Compound  Symmetry  Case  Functional  Result  expt.
NaBaHgBi  F$\bar{4}$3m  neutral sodium-site vacancy (VNa), 32-atom supercell  HSE06  computed widest gap near the Fermi level 0.898 eV; computed gap between filled and empty levels 0.000 eV  -
CuCNS  P6$_3$mc  nickel-for-copper substitution (NiCu), 1 of 8 replaced  r²SCANh  computed widest gap near the Fermi level 1.670 eV; computed gap between filled and empty levels 0.000 eV; net spin moment of the cell 1 μB; largest spin moment on one atom 0.787 μB  undoped CuCNS (P63mc): band gap 3.6 eV
ScBi$_3$S$_6$  R$\bar{3}$  iodine-for-sulfur substitution (IS) (site 1 of 2), 8.33% I doping  HSE06  computed widest gap near the Fermi level 1.348 eV; computed gap between filled and empty levels 0.000 eV  -
orthorhombic perovskite BaTiO$_3$  -  tin-for-titanium substitution (SnTi), 1 of 8 replaced  HSE06  computed widest gap near the Fermi level 3.919 eV; computed gap between filled and empty levels 3.919 eV  undoped BaTiO3 (tetragonal, P4mm): band gap 3.3 eV
ordered Sc$_{0.75}$Al$_{0.25}$N  P2/m  -  HSE06  computed widest gap near the Fermi level 1.271 eV; computed gap between filled and empty levels 1.271 eV  -
Cd$_3$Zn$_3$S$_2$Se$_4$  Pm  phosphorus-for-sulfur substitution (PS) (next to 2 Cd and 2 Zn), 1 of 4 replaced  PBEsol  computed widest gap near the Fermi level 0.690 eV; computed gap between filled and empty levels 0.000 eV  -
RbNaS  P4/nmm  -  DD-PBE0  computed widest gap near the Fermi level 4.232 eV; computed gap between filled and empty levels 4.232 eV  -
ordered Hf$_{0.5}$Ti$_{0.5}$O$_2$  Pnc2  neutral hafnium-site vacancy (VHf), 24-atom supercell  r2SCAN  computed widest gap near the Fermi level 1.519 eV; computed gap between filled and empty levels 0.659 eV  Hf0.5Ti0.5O2 (orthorhombic, Pbcn): optical gap 3.42 eV (nanostructure, nanocrystalline sputtered film, allowed indirect transition, optical transmission)
chalcopyrite ZnSiAs2  I-42d  W substituting for Zn, 1 in 10  DD-RSH-CAM  computed widest gap near the Fermi level 1.185 eV; computed gap between filled and empty levels 1.185 eV  undoped ZnSiAs2 (chalcopyrite, I-42d): band gap 1.7 eV (300 K, direct)
Ag2VAsO6  P-1  -  DD-RSH-CAM  computed widest gap near the Fermi level 3.801 eV; computed gap between filled and empty levels 3.801 eV  -
ordered Cd$_{0.5}$Zn$_{0.5}$S  Cm  bismuth-for-cadmium substitution (BiCd) (site 1 of 2), 1 of 8 replaced  HSE06  computed widest gap near the Fermi level 1.364 eV; computed gap between filled and empty levels 0.822 eV; net spin moment of the cell 1 μB; largest spin moment on one atom 0.288 μB  -
NbAsO$_5$  P4/n  hafnium-for-niobium substitution (HfNb), 1 of 4 replaced  r²SCAN+rVV10  computed widest gap near the Fermi level 3.335 eV  -